{"formula": "SnZr2Mg", "sg": "#123", "xc": "PBEsol", "ΘD (elastic) [K]": 327.4}
{"formula": "Cr2O", "sg": "#60", "xc": "PBEsol", "ΘD (elastic) [K]": 657.9}
{"formula": "Sn3CaTe4", "sg": "#221", "xc": "PBEsol", "ΘD (elastic) [K]": 218.1}
{"formula": "wolframite-type magnesium molybdate", "sg": "#13", "xc": "PBEsol", "ΘD (elastic) [K]": 433.6}
{"formula": "Pb5Te3SSe", "sg": "#8", "xc": "PBEsol", "ΘD (elastic) [K]": 192.6}
{"formula": "SrSn2", "sg": "C2/m", "xc": "PET-OMAD-S (machine-learned potential)", "ΘD (elastic) [K]": 175.1}
{"formula": "B2Al2NP3", "sg": "C2", "xc": "PBEsol", "ΘD (elastic) [K]": 763.4}
{"formula": "GdKPo2", "sg": "#194", "xc": "r2SCAN", "ΘD (elastic) [K]": 149.7}
{"formula": "Mn2CoZn", "sg": "F-43m", "xc": "PBEsol", "remark": "doubtful", "ΘD (elastic) [K]": 434.8}
{"formula": "Ir2CoSi2", "sg": "#164", "xc": "PBEsol", "ΘD (elastic) [K]": 422.7}
{"formula": "Nb3HfCN2", "sg": "#44", "xc": "PBEsol", "ΘD (elastic) [K]": 570.6}
{"formula": "strontium disilicide (SrSi2)", "sg": "#164", "measured": "SrSi2 (P4332): Debye temperature 380 K (polycrystal, from elastic constants, quoted from Hashimoto et al.)", "xc": "r2SCAN", "ΘD (elastic) [K]": 391.1}